LDA gives Ca2HfZr3Ir4 in #21 an atomic volume of 21.2 Å3/atom.
rSCAN gives BeCdHgSe3 in #8 an atomic volume of 24.6 Å3/atom.
PBEsol gives TaCo2NiSi5 in #156 an atomic volume of 13.4 Å3/atom.
r2SCAN predicts that Zn3Hg2S4Te in #44 has an atomic volume of 23.6 Å3/atom.
PET-MAD-S 1.6 (machine-learned potential) predicts that TaTi in P-3m1 (2 + 2 superlattice) has an atomic volume of 18.0 Å3/atom.
r2SCAN predicts that Ni8Ir in #139 has an atomic volume of 11.0 Å3/atom.
r2SCAN gives cubic BaSi2 an atomic volume of 25.5 Å3/atom. Measurements on BaSi2 (P-3m1) find a volume of 25.20 Å³/atom (diffraction).
r2SCAN gives Y2AgAu3Zn4 in #115 an atomic volume of 19.2 Å3/atom.
PBE gives AuCu3-type LuPt3 an atomic volume of 17.1 Å3/atom. Measurements on it find a volume of 16.33 Å³/atom (diffraction).
r2SCAN+rVV10 gives RbYCl4 in #15 an atomic volume of 31.4 Å3/atom.
r2SCAN+rVV10 gives HfHTeBr in R3m an atomic volume of 20.8 Å3/atom.
r2SCAN predicts that Sc2ZrRh3Si3 in #38 has an atomic volume of 15.8 Å3/atom.
r2SCAN gives Nd2MgRuO6 in #14 an atomic volume of 12.1 Å3/atom.
r2SCAN-L predicts that Mg2Cd4SeTe5 in P3m1 has an atomic volume of 33.5 Å3/atom.
SevenNet-l3i5 (machine-learned potential) gives RbKOsO2F4 in #8 an atomic volume of 16.4 Å3/atom.
r2SCAN predicts that LaCoGaN in #129 has an atomic volume of 16.2 Å3/atom.
HSE06 predicts that In2AlP2As in #8 has an atomic volume of 24.7 Å3/atom.
r2SCAN gives Ba3CrO6 in #36 an atomic volume of 20.2 Å3/atom.
rev-vdW-DF2 predicts that PbSe in #139 has an atomic volume of 31.2 Å3/atom. In the lab, PbSe (Fm-3m) shows a volume of 28.67 Å³/atom (298 K, diffraction).
HSE06 predicts that Cs2NaTlF6 in #225 has an atomic volume of 18.7 Å3/atom.
r2SCAN gives InAl3BP5 in #8 an atomic volume of 19.4 Å3/atom.
r2SCAN+rVV10 predicts that Cs5NbO4F2 in #38 has an atomic volume of 25.6 Å3/atom.
vdW-DF-cx gives HgI in I4/mmm (-2% biaxial strain in the (001) plane) (remark: doubtful: it relaxed to a cell whose proportions differ from the given one's by over 8%) an atomic volume of 32.3 Å3/atom. In the lab, unstrained HgI (I4/mmm) shows a volume of 35.39 Å³/atom (diffraction).
PET-OMat-S (machine-learned potential) gives AlCoRhNi in #47 an atomic volume of 12.3 Å3/atom.